Within GGA-PBEsol, OsO2 in Pa-3 is found to have a lowest optical phonon at the zone centre (negative if imaginary) of 171.5 cm⁻¹, a mean linear thermal expansion coefficient at 300 K of 3.783 10⁻⁶/K, a mean Grüneisen parameter at 300 K of 1.291, a heat capacity at constant pressure at 300 K of 53.46 J/(mol K) and an entropy at 298.15 K of 45.36 J/(mol K). In the lab, OsO2 (P42/mnm) shows a standard entropy of 12.4 cal/(mol K) (298 K). In the lab, OsO2 (rutile, P42/mnm) shows a linear thermal expansion coefficient of 2.1 10⁻⁶/K (in the basal plane, 298 K). In the lab, OsO2 (tetragonal, P42/mnm) shows a heat capacity of 57.09 J/(mol K) (298 K).
Within r²SCAN, Au3Sr2 in #71 is found to have an energy above hull of 35 meV/atom, a cohesive energy of 3.54 eV/atom, a states at Fermi level of 0.41 per eV per atom, an unenhanced Sommerfeld coefficient of 4.80 mJ/(mol K²), a density of 9.73 g/cm³ and a formation energy with spin-orbit coupling of -0.764 eV/atom.
Be2PN3 in Cmc21 was studied in r²SCAN, where its lowest optical phonon at the zone centre (negative if imaginary) equals 333.1 cm⁻¹, its mean linear thermal expansion coefficient at 300 K equals 3.755 10⁻⁶/K, its mean Grüneisen parameter at 300 K equals 0.997, its heat capacity at constant pressure at 300 K equals 73.68 J/(mol K) and its entropy at 298.15 K equals 38.712 J/(mol K). Measurements on it find a linear thermal expansion coefficient of 6.5 10⁻⁶/K (323 to 1173 K, high-temperature powder X-ray diffraction under Ar).
C3BiH9 in P-1 was studied in r2SCAN+rVV10, where its isochoric heat capacity (50 K) equals 48 J/(mol K), its isochoric heat capacity (100 K) equals 79 J/(mol K), its isochoric heat capacity (200 K) equals 112 J/(mol K), its isochoric heat capacity (298 K) equals 138 J/(mol K), its isochoric heat capacity (600 K) equals 196 J/(mol K) and its isochoric heat capacity (1000 K) equals 242 J/(mol K).
Within r²SCAN, Zn7Co5La in #44 is found to have an energy above hull of 71 meV/atom, a cohesive energy of 3.04 eV/atom, a states at Fermi level of 0.49 per eV per atom, an unenhanced Sommerfeld coefficient of 15.1 mJ/(mol K²) and a density of 7.98 g/cm³.
Pt4Rh4Ni in #139 was studied in r²SCAN, where its energy above hull equals 23 meV/atom, its cohesive energy equals 5.50 eV/atom, its states at Fermi level equals 1.12 per eV per atom, its unenhanced Sommerfeld coefficient equals 23.85 mJ/(mol K²), its density equals 16.21 g/cm³ and its formation energy with spin-orbit coupling equals -0.034 eV/atom.
Within PBEsol+DMFT, Ir6MoZr in #123 is found to have an electronic heat capacity coefficient γ of 7.672 mJ/(mol K²).
Within PBEsol+DMFT, NbWSi2P2 in #99 is found to have an electronic heat capacity coefficient γ of 3.378 mJ/(mol K²).
Within r²SCAN, Ba2Ag2Zn3 in C2/m is found to have an energy above hull of 37 meV/atom, a cohesive energy of 2.27 eV/atom, a states at Fermi level of 0.61 per eV per atom, an unenhanced Sommerfeld coefficient of 10.01 mJ/(mol K²) and a density of 5.96 g/cm³.
GaMgCa3 in #221 was studied in r²SCAN, where its energy above hull equals 84 meV/atom, its cohesive energy equals 2.37 eV/atom, its states at Fermi level equals 0.64 per eV per atom, its unenhanced Sommerfeld coefficient equals 7.55 mJ/(mol K²) and its density equals 2.36 g/cm³.
Fe4YGe2 in #58 was studied in PBEsol+DMFT at 600 K with a fixed double counting, where its magnetic ions' share of the states at the poorer edge of the gap by DMFT, taken as 0 if there is no gap or a wide band sets it equals 0.00 % and its electronic heat capacity coefficient by DMFT equals 150.5 mJ/(mol K²).
Within r2SCAN+rVV10, amorphous 69.1HfO2-26.2SiO2-4.7Al2O3 (mol%) (remark: a learned potential made the glass) is found to have a vibrational entropy at 300 K of 2.20 k_B per atom and a zero-point energy of 78.5 meV/atom.
SrAu2Te2 in P-3m1 was studied in r2SCAN+rVV10, where its energy above hull equals 121 meV/atom, its cohesive energy equals 3.64 eV/atom, its states at Fermi level equals 0.03 per eV per atom, its unenhanced Sommerfeld coefficient equals 0.40 mJ/(mol K²), its density equals 8.32 g/cm³ and its formation energy with spin-orbit coupling equals -0.715 eV/atom.
EuGe2-type CaSi2 was studied in GGA-PBEsol, where its mean linear thermal expansion coefficient at 300 K equals 11.48 10⁻⁶/K, its mean Grüneisen parameter at 300 K equals 1.125, its heat capacity at constant pressure at 300 K equals 67.50 J/(mol K) and its entropy at 298.15 K equals 80.37 J/(mol K).
Within r²SCAN, CoPt in C2/m is found to have an energy above hull of 54 meV/atom, a cohesive energy of 5.29 eV/atom, a states at Fermi level of 0.74 per eV per atom, an unenhanced Sommerfeld coefficient of 3.50 mJ/(mol K²), a density of 15.87 g/cm³ and a formation energy with spin-orbit coupling of -0.074 eV/atom. In the lab, CoPt (P4/mmm) shows a density of 15.7 g/cm³ (permanent-magnet alloy, 76.7 wt% Pt) and a formation enthalpy of -25 kJ/mol (thermochemical compilation).
Heusler InCu2Ce was studied in r²SCAN, where its isochoric heat capacity (50 K) equals 50.8 J/(mol K), its isochoric heat capacity (100 K) equals 82.0 J/(mol K), its isochoric heat capacity (200 K) equals 94.8 J/(mol K), its isochoric heat capacity (298 K) equals 97.6 J/(mol K), its isochoric heat capacity (600 K) equals 99.2 J/(mol K) and its isochoric heat capacity (1000 K) equals 99.6 J/(mol K).
RhVMg in #129 was studied in r²SCAN, where its energy above hull equals 2 meV/atom, its cohesive energy equals 4.37 eV/atom, its states at Fermi level equals 0.47 per eV per atom, its unenhanced Sommerfeld coefficient equals 3.33 mJ/(mol K²) and its density equals 6.40 g/cm³.
Within r2SCAN, harmonic, calcite-type InBO3 (element: O) is found to have a ratio of the lowest phonon gap's upper edge to its lower (1 if there is no gap) by r2SCAN of 1.07, a zero-point energy by r2SCAN of 97.4 meV per atom, a vibrational entropy at 298 K by r2SCAN of 76.5 J/(mol K), a mean frequency of O's vibrations by r2SCAN of 515 cm⁻¹, a mean force constant of O by r2SCAN of 337 N/m and a root-mean-square displacement of O along one axis at 0 K by r2SCAN of 0.0542 Å.
Within r²SCAN, AlCr4C2P in #187 is found to have an energy above hull of 61 meV/atom, a cohesive energy of 4.67 eV/atom, a states at Fermi level of 0.52 per eV per atom, an unenhanced Sommerfeld coefficient of 9.76 mJ/(mol K²) and a density of 5.40 g/cm³.
Within r²SCAN, LaPS in Pnma is found to have an energy above hull of 62 meV/atom, a cohesive energy of 5.26 eV/atom, a states at Fermi level of 0.005 per eV per atom, an unenhanced Sommerfeld coefficient of 0.036 mJ/(mol K²) and a density of 4.87 g/cm³.
tetragonal WNiSr2O6 was studied in a learned potential, harmonic, at constant volume, on a structure that the potential relaxed and DFT didn't, where its harmonic heat capacity at 298 K by a learned potential equals 197 J/(mol K).
Within r²SCAN, CuBa2Tl2O6 in #64 is found to have an energy above hull of 0.0 meV/atom, a cohesive energy of 4.25 eV/atom, a states at Fermi level of 0.08 per eV per atom, an unenhanced Sommerfeld coefficient of 2.1 mJ/(mol K²), a density of 7.92 g/cm³ and a formation energy with spin-orbit coupling of -1.586 eV/atom. Experimentally, CuBa2Tl2O6 (I4/mmm) has a density of 8.06 g/cm³.
Y4CaSrS8 in #160 was studied in r2SCAN+rVV10, where its vibrational entropy (50 K) equals 46 J/(mol K), its vibrational entropy (100 K) equals 141 J/(mol K), its vibrational entropy (200 K) equals 316 J/(mol K), its vibrational entropy (298 K) equals 440 J/(mol K), its vibrational entropy (600 K) equals 673 J/(mol K) and its vibrational entropy (1000 K) equals 850 J/(mol K).
EuSi2 in #191 was studied in r²SCAN, where its energy above hull equals 40 meV/atom, its cohesive energy equals 4.37 eV/atom, its states at Fermi level equals 0.48 per eV per atom, its unenhanced Sommerfeld coefficient equals 3.39 mJ/(mol K²) and its density equals 5.66 g/cm³. Measurements on EuSi2 (phase not stated) find a density of 5.46 g/cm³ (298 K, tetragonal crystals).
Within r²SCAN, CuCoY3 in #12 is found to have an energy above hull of 84 meV/atom, a cohesive energy of 4.26 eV/atom, a states at Fermi level of 0.85 per eV per atom, an unenhanced Sommerfeld coefficient of 10.05 mJ/(mol K²) and a density of 5.43 g/cm³.
Within r²SCAN, Fe2Yb2LiN3 in #15 is found to have an energy above hull of 84 meV/atom, a cohesive energy of 4.53 eV/atom, a states at Fermi level of 0.20 per eV per atom, an unenhanced Sommerfeld coefficient of 3.76 mJ/(mol K²), a density of 8.19 g/cm³ and a formation energy with spin-orbit coupling of -0.873 eV/atom.
Within r²SCAN, La2AgIn2 in C2/m is found to have an energy above hull of 35 meV/atom, a cohesive energy of 3.66 eV/atom, a states at Fermi level of 0.76 per eV per atom, an unenhanced Sommerfeld coefficient of 8.90 mJ/(mol K²) and a density of 7.02 g/cm³.
Within r2SCAN+DMFT at 600 K with a fixed double counting, InVNbTi in #216 (double counting: fixed, bands: r2scan, kelvin: 600) is found to have a magnetic ions' share of the states at the poorer edge of the gap by DMFT, taken as 0 if there is no gap or a wide band sets it of 0.00 % and an electronic heat capacity coefficient by DMFT of 12.4 mJ/(mol K²).
Within r²SCAN, Ga2V3Ti3 in #155 is found to have an energy above hull of 51 meV/atom, a cohesive energy of 4.50 eV/atom, a states at Fermi level of 0.75 per eV per atom, an unenhanced Sommerfeld coefficient of 14.24 mJ/(mol K²) and a density of 5.97 g/cm³.
Within r²SCAN, PtSr2Ge in #11 is found to have an energy above hull of 21 meV/atom, a cohesive energy of 4.11 eV/atom, a states at Fermi level of 0.25 per eV per atom, an unenhanced Sommerfeld coefficient of 2.36 mJ/(mol K²), a density of 6.45 g/cm³ and a formation energy with spin-orbit coupling of -0.802 eV/atom.
Within r2SCAN+U, CaFe2(P2O7)2 in P-1 is found to have a vibrational entropy (50 K) of 21 J/(mol K), a vibrational entropy (100 K) of 82 J/(mol K), a vibrational entropy (200 K) of 218 J/(mol K), a vibrational entropy (298 K) of 338 J/(mol K), a vibrational entropy (600 K) of 615 J/(mol K) and a vibrational entropy (1000 K) of 857 J/(mol K).
Within r²SCAN, LiLaGe2 in Pnma is found to have an energy above hull of 0.0 meV/atom, a cohesive energy of 4.10 eV/atom, a states at Fermi level of 0.24 per eV per atom, an unenhanced Sommerfeld coefficient of 2.28 mJ/(mol K²) and a density of 5.58 g/cm³.